compound & symmetry & system & functional & remark & highest Γ-point phonon frequency [cm⁻¹] & observed \\
\hline
trigonal Sn$_2$SiS$_2$Se$_4$ & P3m1 & at 3 GPa & DFT (LDA) & without LO-TO splitting & 459 & - \\
ferroelectric LN & R3c & - & DFT (r2SCAN) & without LO-TO splitting & 889 & LiNbO3 (R-3): highest zone-centre phonon 738 cm⁻¹ (powder, Raman scattering) \\
tetragonal Nb$_2$MoPd & P4/mmm & - & DFT (r2SCAN) & without LO-TO splitting & 245 & - \\
monoclinic K$_2$Li$_2$PtO$_4$ & C2/m & +1% uniaxial strain along [001], other dimensions held & DFT (PBEsol) & without LO-TO splitting & 698 & - \\
trigonal ordered Ba$_{0.5}$Sr$_{0.5}$CaOSe & P3m1 & on the lattice of BaSrCa2O2S2 & MACE-MPA-0 (machine-learned potential) & without LO-TO splitting & 559 & - \\
trigonal Th$_2$N$_2$Se & P$\bar{3}$m1 & +2% uniaxial strain along [1-100], other dimensions held & DFT (PBEsol) & without LO-TO splitting & 486 & - \\
Nowotny–Juza LiCdP & - & - & PET-OMAD-S (machine-learned potential) & without LO-TO splitting & 289 & - \\
TlSe-type In$_{0.5}$Ga$_{0.5}$Te & I4/mcm & - & PET-MAD-S 1.6 (machine-learned potential) & without LO-TO splitting & 229 & - \\
cubic CaAg$_2$In & Fm$\bar{3}$m & at 6 GPa & DFT (PBEsol) & without LO-TO splitting & 229 & - \\
trigonal ordered In$_{0.5}$Ga$_{0.5}$P$_{0.5}$As$_{0.5}$ & P3m1 & - & SevenNet-l3i5 (machine-learned potential) & without LO-TO splitting & 317 & - \\
rhombohedral RbClO$_3$ (rubidium chlorate) & R3m & - & rVV10 & without LO-TO splitting & 850 & - \\
orthorhombic ErSCl & Pmmn & - & r2SCAN+rVV10 & without LO-TO splitting & 323 & - \\
orthorhombic Zn$_2$GaO$_2$N & Cmc2$_1$ & - & r2SCANh & without LO-TO splitting & 723 & - \\
monoclinic ordered Ta$_{0.5}$Nb$_{0.5}$PtAu$_4$ & C2/m & on the lattice of TaNbPt2Pd8 & PET-OMat-S (machine-learned potential) & without LO-TO splitting & 228 & - \\
WMnFeAl & F-43m & - & MACE-MPA-0 (machine-learned potential) & without LO-TO splitting & 342 & - \\
tetragonal Ta$_2$Ir$_2$GaSb & I$\bar{4}$2d & - & DFT (r2SCAN) & without LO-TO splitting & 225 & - \\
tetragonal ordered Mg$_{0.5}$Zn$_{0.5}$S$_{0.5}$Se$_{0.5}$ & P4/mmm & - & PET-MAD-S 1.6 (machine-learned potential) & without LO-TO splitting & 263 & - \\
tetragonal SnZnSe$_2$ & P4/mmm & - & DFT (PBEsol) & without LO-TO splitting & 145 & - \\
trigonal Y$_3$AsBi$_2$ & P$\bar{3}$m1 & on the lattice of Y3PBi2 & MACE-MPA-0 (machine-learned potential) & without LO-TO splitting & 175 & - \\
trigonal ordered Hf$_{0.5}$Ti$_{0.5}$SeTe & P$\bar{3}$m1 & - & HSE06+D3(BJ) & without LO-TO splitting & 310 & - \\
orthorhombic GaTaO$_4$ (gallium tantalate) & Pnc2 & - & DFT (r2SCAN) & without LO-TO splitting & 869 & - \\
1T-PdSe2 & P-3m1 & +0.75% shear strain between [0001] and [1-100] & PET-OMat-S (machine-learned potential) & without LO-TO splitting & 228 & unstrained PdSe2 (orthorhombic puckered pentagonal layered, Pbca): highest zone-centre phonon 271.5 cm⁻¹ (300 K, Raman) \\
Ag3MnF8 & C222 & - & r2SCAN+U & has imaginary modes; without LO-TO splitting & 628 & - \\
monoclinic Sr$_2$CuRuO$_6$ & C2/m & - & DFT (r2SCAN) & without LO-TO splitting & 667 & - \\
BaPtBiO6 & P312 & - & SevenNet-0 (machine-learned potential) & without LO-TO splitting & 564 & - \\
trigonal VSTe & P3m1 & - & r2SCAN+D3(BJ) & without LO-TO splitting & 328 & - \\
tetragonal BiSbO$_4$ (bismuth antimonate) & I4$_1$/a & on the lattice of BiVO4 & PET-MAD-S 1.6 (machine-learned potential) & without LO-TO splitting & 765 & unstrained BiSbO4 (C2/c): highest zone-centre phonon 783 cm⁻¹ (powder, Raman) \\
orthorhombic LaRu$_2$B$_2$ & Fddd & - & DFT (PBEsol) & without LO-TO splitting & 744 & - \\
tetragonal ScAu$_4$ & I4/m & +0.8% uniaxial strain along [110] & DFT (r2SCAN) & without LO-TO splitting & 214 & - \\
rhombohedral CsRhS$_2$ & R3m & - & MACE-MPA-0 (machine-learned potential) & without LO-TO splitting & 313 & - \\
TaNbS2Se2 & P3m1 & - & rVV10 & without LO-TO splitting & 357 & - \\